Q: What does HSE06 hybrid DFT give for K$_3$CeU$_3$Te$_8$ (R$\bar{3}$m)?
A: The calculated VBM–CBM gap is 0.00 eV.

Task: estimate the HSE06 hybrid DFT result for Np$_2$PuO$_6$ (Immm).
Answer: calculated VBM–CBM gap 2.25 eV

Task: estimate the HSE06 hybrid DFT result for BaSrHgAs$_2$ (Cmc2$_1$).
Answer: calculated VBM–CBM gap 0.71 eV

Q: What does HSE06 hybrid DFT give for YNi$_2$Rh$_3$ (P6/mmm)?
A: The calculated VBM–CBM gap is 0.00 eV.

Task: estimate the rVV10 result for Mg$_5$Cu(10$\bar{1}$0) (P$\bar{6}$2m) (4.6 Å film).
Answer: calculated VBM–CBM gap 0.00 eV

Task: estimate the HSE06 hybrid DFT result for BaSc$_2$B$_2$O$_7$ (Cmcm).
Answer: calculated VBM–CBM gap 6.47 eV

Task: estimate the DFT (PBEsol) result for TiMnFe$_4$ (F$\bar{4}$3m) (+3.38% shear strain between [001] and [110]).
Answer: calculated VBM–CBM gap 0.00 eV

Task: estimate the GW (G₀W₀@HSE06) result for cadmium metasilicate (R$\bar{3}$).
Answer: calculated VBM–CBM gap 4.90 eV
Measurements on CdSiO3 (P21/c) find a band gap of 5.1 eV (powder, 10 K, synchrotron UV-VUV luminescence excitation edge).